DFT results

Sc₂Rh₅B₂Sb (space group No. 127) was studied in r²SCAN, where its Sb 5s orbital occupancy per atom equals 1.5, its mean energy of the filled antimony 5s states measured from the Fermi level equals -11.14 eV, its Sb 5p orbital occupancy per atom equals 3.3 and its mean energy of the filled antimony 5p states measured from the Fermi level equals -5.07 eV.
Within r²SCAN, ScZrS₃ (space group No. 11) is found to have a Sc 3d orbital occupancy per atom of 1.7, a Zr 4d orbital occupancy per atom of 2.8, a S 3p orbital occupancy per atom of 4.7 and a mean energy of the filled sulfur 3p states measured from the Fermi level of -4.16 eV.
BaLa₂S₄ (space group No. 62) was studied in r²SCAN+rVV10, where its one-dimensional rms displacement of Ba atoms at 298 K equals 0.097 Å, its one-dimensional rms displacement of La atoms at 298 K equals 0.090 Å and its one-dimensional rms displacement of S atoms at 298 K equals 0.099 Å.
Within r²SCAN, RhIr4Al5 (space group P4/mmm) is found to have a ρ(300 K) of 4.2 μΩ cm.
YFeGe₃ (space group No. 65) was studied in r²SCAN, where its mean atomic volume equals 18.6 A^3/atom.
orthorhombic SiAs₂ was studied in r²SCAN+rVV10 and r²SCAN, where its vibrational frequency with the highest IR intensity equals 378 cm⁻¹, its infrared intensity IIR of the strongest IR-active phonon equals 124 km/mol, its infrared intensity sum equals 301 km/mol and its highest longitudinal-optic (LO) polar mode frequency equals 445 cm⁻¹.
Ca₃In₂O₆ (space group No. 26) was studied in derived from HSE06, and from the study of self-trapping (r²SCAN, with the carrier's self-interaction removed), with any spin-orbit correction, where its theoretical band gap (including any spin-orbit correction) minus the self-trapped hole level depth equals 2.05 eV.
Within PET-MAD-S 1.6 (machine-learned potential), Cd₄Zn₃S₅Te₂ (space group No. 160) (1.5 GPa) is found to have a lowest optical phonon frequency at Γ (imaginary shown as negative) of 17.88 cm⁻¹.
Within r²SCAN, PbTi₂O₅ (space group No. 59) is found to have a Pb 6s orbital occupancy per atom of 1.9, a centroid of the occupied Pb 6s PDOS (E_VBM = 0) of -5.11 eV, a Pb 6p orbital occupancy per atom of 0.8, a centroid of the occupied Pb 6p PDOS (E_VBM = 0) of -3.36 eV, a Ti 3d orbital occupancy per atom of 2.0 and a centroid of the occupied Ti 3d PDOS (E_VBM = 0) of -3.22 eV.
AgCuHgSnTe4 (space group I-4) (at 300 K) was studied in r²SCAN+rVV10, where its lattice thermal conductivity (kL) equals 1.4 W/(m K), its lattice contribution to thermal conductivity in the isotopically pure limit equals 1.4 W/(m K), its lattice thermal conductivity κL for 100 nm grains equals 0.75 W/(m K), its lattice component of thermal diffusivity equals 1.1 mm²/s, its isochoric volumetric heat capacity equals 1.28 MJ/(m³ K) and its mode-heat-capacity-weighted average anharmonic linewidth as a percentage of frequency equals 4.1.
Within r²SCAN+rVV10, K₃Na₃ScBr₈ (space group No. 166) is found to have a magnetic moment per atom of 0.07 μB per atom.
Within r²SCAN+U, Mg2CoNpO6 (space group R3) is found to have a conduction-band effective mass of 4.20 mₑ.
GaHPo (space group Cm) was studied in r²SCAN+rVV10, where its energy above hull (E_hull) equals 30 meV/atom, its cohesive energy Ec equals 2.74 eV per atom, its mass per unit volume equals 5.65 g/cm³ and its ΔEf with SOC equals -0.080 eV per atom.
A Cr(Zr) center in orthorhombic-I ZrO₂ (space group No. 61) was studied in r²SCAN with HSE06 band edges, where its zero-phonon line for electron capture in charge state 0 equals 3.24 eV, its structural relaxation energy after a defect of charge 0 captures an electron equals 1.17 eV, its average phonon energy for electron capture in charge state 0 equals 61 meV, its lower bound to the Huang-Rhys S factor for electron capture at a centre in charge state 0 equals 19.3, its classical barrier for nonradiative electron capture in the 0 charge state equals 0.91 eV and its Eem (radiative e⁻ capture, initial charge 0) equals 2.07 eV.
Within HSE06, a Te(Ca) center in CaTe₂O₅ (space group No. 14) is found to have a transition level ε(4+/2+) measured from the VBM of 0.94 eV, a transition level ε(4+/2+) measured down from the CBM of 3.78 eV, a transition level ε(2+/0) measured from the VBM of 2.81 eV, a transition level ε(2+/0) measured down from the CBM of 1.90 eV, a transition level ε(0/1-) measured from the VBM of 3.52 eV and a transition level ε(0/1-) measured down from the CBM of 1.20 eV.
Sb₂CrS₆ (space group No. 2) was studied in LDA, where its density of electronic states g(E) within roughly 0.4 eV on either side of the Fermi level equals 0.383 states/eV per atom and its highest spin magnetic moment among all atomic sites equals 2.461 μ_B.
Within r²SCAN+rVV10, Ga₂TeSe₄ (space group No. 87) is found to have a mean atomic volume of 25.8 A^3/atom.
Measurements on Nb3Ir (Pm-3n) find a Debye temperature of 377 K (calorimetric, specific heat). Within r²SCAN, A15 Nb₃Ir is found to have a characteristic Debye temperature Θ of 397 K.
Within r²SCAN, Ca₃BCNBr₂ (space group No. 62) is found to have an electric field gradient Vzz at N of -1.11 ×10²¹ V/m², an EFG asymmetry (N) of 0.39, a modulus of the nitrogen nuclear quadrupole coupling e²Qq/h of 0.548 MHz and a highest-frequency N NQR line of 0.465 MHz.
Within r²SCAN, BaMg2AgAu4 (space group R-3m) (remark: metallic, and in good metals electrons carry most of the heat) is found to have a B/G ratio of 3.42, a vl of 2.89 km s⁻¹, a vt of 1.33 km s⁻¹, a Debye-averaged speed of sound of 1.50 km s⁻¹, a characteristic Debye temperature Θ of 158 K and a minimum lattice thermal conductivity κ_min of 0.39 W/(m K).
Within vdW-DF3-opt1, a Ti₃Cu₂Ga(101) slab (space group No. 123) (10.8 Å thick film) (remark: doubtful: it includes the strain energy of another functional's geometry) is found to have a surface energy of 2.24 J m-2.
Ni₃Pt₅Si₄ (space group No. 121) was studied in r²SCAN, where its mean atomic volume equals 14.3 A^3/atom.
Within r²SCAN, P on In's site next to Zn on In's site in zinc-blende InP (space group F-43m) is found to have a transition level ε(1+/0) measured from the VBM of 0.91 eV and a transition level ε(0/1-) measured from the VBM of 1.11 eV.
Within r²SCAN, a tetragonal scheelite BiVO₄(101) slab (Bi-terminated, with O beneath, from the bulk band edges) is found to have a valence band maximum below the vacuum level of 6.09 eV.
Within HSE06, FeCoAs6 (space group C2/m) is found to have a theoretical band gap Eg of 0.00 eV.
The 119Sn nuclear gamma resonance (NGR) spectrum of Sr₃In₃Sn (space group No. 12) was studied in r²SCAN, where its isomeric shift of Sn referred to CaSnO₃ or SnO₂ equals 2.01 mm/s, its quadrupole splitting (QS) at the Sn site equals 0.37 mm/s, its electric field gradient Vzz at Sn equals -4.41 ×10²¹ V/m² and its EFG asymmetry (Sn) equals 0.23.
Y3MoC3 (space group Cmcm) was studied in r²SCAN, where its E_form equals -0.46 eV per atom.
Within r²SCAN+rVV10 with HSE06 band edges, a N(Se) center in Mg₃Se₂S (space group No. 9) (4a site (0.38, 0.25, 0.63), most favorable growth conditions for the defect) is found to have a midgap formation energy of 1.55 eV.
In experiments on ScVO4 (I41/amd), the density is 3600 kg/m³. In experiments on ScVO4 (zircon, I41/amd), the bulk modulus is 178 GPa (300 K, high-pressure powder XRD). Within r²SCAN, ScVO4 (space group Cmcm) is found to have a shear modulus μ of 50.3 GPa, an elastic modulus of 128 GPa, a negative ratio of transverse to axial strain of 0.27, a mass per unit volume of 3.40 g/cm³, a K of 85.3 GPa and an A^U of 0.48.
an InGaAlP₃(110) slab (space group No. 36) (11.6 Å thick film) was studied in PBEsol, where its surface energy equals 0.74 J m-2.
HfS₃ (space group No. 11) ([100] axis strained uniaxially by -3%) was studied in LDA, where its hole effective mass (harmonic mean over directions) equals 0.704 mₑ, its E(ε) − E(0) equals 7.630 meV/atom and its uniaxial stress σ (positive in tension) equals -4.469 GPa.
Within HSE06, NiMnO2(OH) (space group Cmc21) is found to have a theoretical band gap Eg of 3.68 eV.